Calculations on GdHfAl6 [I4mm] with r2SCAN yield a G of 75.9 GPa and a Young modulus of 178 GPa.
Calculations on PbThO3 [P21/m] with r2SCAN yield a cell volume per atom of 17.7 A^3/atom.
Calculations on NiPdBe2 [Fm-3m] with r2SCAN yield an enthalpy of formation of -0.48 eV atom⁻¹.
Experimentally, NbB2 (P6/mmm) has a Debye temperature of 846 K (polycrystal, calorimetric, low-temperature specific heat). With PBEsol, we obtain for AlB2-type NbB2 an elastic constant C44 of 240.8 GPa, a maximum zone-centre phonon frequency ω_max of the modelled cell of 812.2 cm^-1, a Poisson's ratio (Voigt–Reuss–Hill average) of 0.202, a longitudinal wave speed c_L in a polycrystal of 9.303 km s⁻¹, a v_t (polycrystal) of 5.685 km s⁻¹ and a Debye temperature Θ_D from the average sound velocity of 895.4 K.
With PBE, we obtain for the (010) surface of Ca4PAsI2 [C2/m] (4.4 Å film) a theoretical smallest direct gap of 1.594 eV.
With HSE06, we obtain for Cs4Na5Sb3 [P-43m] a theoretical electronic band gap of 0.34 eV.
With PBEsol, we obtain for YGaN2 [P-4m2] (-1% biaxial strain in the (001) plane) a harmonic mean of the directional hole effective masses of 1.348 m_e, a Voigt–Reuss–Hill shear modulus of 30.04 GPa, a Young's modulus (Voigt–Reuss–Hill average) of 84.19 GPa, an elastic constant C11 of 235.4 GPa and an elastic constant C12 of 65.49 GPa.
With r2SCAN, we obtain for InSbNAs [P3m1] (with the lattice vectors of InGaNAs) (remark: doubtful) an average electron speed at the Fermi level of 4.870 10⁵ m/s.
With r2SCAN+rVV10, we obtain for ordered Ba0.5Sr0.5I2 [I41/amd] a calculated density of 4.56 g cm⁻³, a formation energy ΔE_cp relative to the most competing phases of 49 meV/atom and an energy of cohesion of 3.64 eV atom⁻¹.
With r2SCAN+rVV10, we obtain for NbO2I [Pnma] a lowest optic-mode frequency ω_opt,min of 18 cm^-1, a highest Γ-point phonon frequency including LO–TO splitting of 849 cm^-1, a total bandwidth of hyperbolic dispersion of 434 cm^-1 and a wavenumber of the lowest infrared-active vibration of 78 cm^-1.
Calculations on ordered In0.5Al0.5N [R3m] (biaxial ε_∥ = +1%, (0001) plane) with PBEsol yield a Voigt–Reuss–Hill shear modulus of 74.43 GPa, a Young's modulus (Voigt–Reuss–Hill average) of 192.1 GPa, an elastic constant C11 of 265.7 GPa, an elastic constant C12 of 93.97 GPa and an elastic constant C13 of 83.53 GPa.
With r2SCAN+U, we obtain for Sr3Co2O5 [C2/m] a largest local moment of 2.40 Bohr magnetons, a saturation magnetic polarisation J_s of 0.00 T and a min(E_non-FM) − E_FM of -46.5 meV per magnetic atom.
With r2SCAN, we obtain for Pd2AgSi [P4/mmm] a magnetic moment of 0.00 Bohr magnetons per atom.
Calculations on LiOsAs [P4/nmm] with r2SCAN yield an enthalpy of formation of -0.32 eV atom⁻¹.
With r2SCAN+U, we obtain for MgTiMo2O6 [Imm2] a magnetic moment of 0.00 Bohr magnetons per atom.
In the lab, Cu2GeS3 (Cc) shows a band gap of 1.59 eV (exciton photoluminescence). With HSE06, we obtain for Cu2GeS3 [Cmc21] a theoretical electronic band gap of 1.50 eV.